Measured properties

When CaGe2O5 (P-1, 16 atoms per cell, diffraction) is measured, the cell volume is 181.7 Å³, or 11.35 Å³ per atom.

Researchers measured ZrGeTe (tetragonal ZrSiS-type, P4/nmm, Z = 2, single crystal, X-ray diffraction) and found that its cell volume is 128.5 Å³, or 21.42 Å³ per atom.

When Bi2Pt2O7 (pyrochlore, Fd-3m, 88 atoms per cell, powder) is measured, the cell volume is 1115 Å³, or 12.68 Å³ per atom.

Researchers measured Ca2PbO4 (Pbam, Z = 2) and found that its cell volume is 192.3 Å³, or 13.73 Å³ per atom.

When Mg3Gd (BiF3 type, Fm-3m, 16 atoms per cell) is measured, the cell volume is 392.9 Å³, or 24.55 Å³ per atom.

When C3H7O2N (P212121, Z = 4, 100 K, diffraction) is measured, the cell volume is 423.5 Å³, or 8.14 Å³ per atom.

Researchers measured UH3CO6 (P-1, Z = 2, diffraction) and found that its cell volume is 258.7 Å³, or 11.76 Å³ per atom.

Researchers measured Ba2MnUO6 ((NH4)3FeF6 type, Fm-3m, 40 atoms per cell) and found that its cell volume is 607.4 Å³, or 15.19 Å³ per atom.

Researchers measured Ba3PrRu2O9 (P63/mmc, 30 atoms per cell, diffraction) and found that its cell volume is 438.2 Å³, or 14.61 Å³ per atom.

Researchers measured Y4S3(Si2O7) (I41/amd, 128 atoms per cell) and found that its cell volume is 1851 Å³, or 14.46 Å³ per atom.

When Eu3OsO7 (Pna21, 88 atoms per cell, diffraction) is measured, the cell volume is 1170 Å³, or 13.29 Å³ per atom.

Researchers measured FeTa2O6 (tapiolite, P42/mnm, 18 atoms per cell, single crystal, natural mineral) and found that its cell volume is 207.4 Å³, or 11.52 Å³ per atom.

Researchers measured FeRh (CsCl, Pm-3m, 2 atoms per cell, antiferromagnetic phase) and found that its cell volume is 26.65 Å³, or 13.33 Å³ per atom.

When BaCrO3 (6H, P63/mmc, 30 atoms per cell) is measured, the cell volume is 375.4 Å³, or 12.51 Å³ per atom.

When CeCu2Si2 (ThCr2Si2 type, I4/mmm, 10 atoms per cell, polycrystal, annealed sample, <200 ppm Fe, X-ray Guinier powder) is measured, the cell volume is 167 Å³, or 16.70 Å³ per atom.

Researchers measured Bi4Ir (R-3m, hexagonal axes, Z = 27, 293 K, diffraction) and found that its cell volume is 4288 Å³, or 31.76 Å³ per atom.

Researchers measured HgTe (F-43m, Z = 4, diffraction) and found that its cell volume is 270.8 Å³, or 33.86 Å³ per atom.

Researchers measured PbSe (NaCl type, Fm-3m, 8 atoms per cell, 300 K) and found that its cell volume is 228.9 Å³, or 28.61 Å³ per atom.

Researchers measured Ti3Ni4 (R-3, hexagonal axes, 42 atoms per cell, diffraction) and found that its cell volume is 555.5 Å³, or 13.23 Å³ per atom.

Researchers measured C (graphite, rhombohedral, R-3m, hexagonal axes, 6 atoms per cell) and found that its cell volume is 52.72 Å³, or 8.79 Å³ per atom.

Researchers measured H5AuC5NClO (P-1, 56 atoms per cell, 150 K, diffraction) and found that its cell volume is 717.4 Å³, or 12.81 Å³ per atom.

Researchers measured AmO2 (fluorite, Fm-3m, 12 atoms per cell) and found that its cell volume is 156.4 Å³, or 13.03 Å³ per atom.

Researchers measured NiH12SO10 (P41212, Z = 4, diffraction) and found that its cell volume is 841.9 Å³, or 8.77 Å³ per atom.

When Mg2Si (Fm-3m, 12 atoms per cell) is measured, the cell volume is 256.2 Å³, or 21.35 Å³ per atom.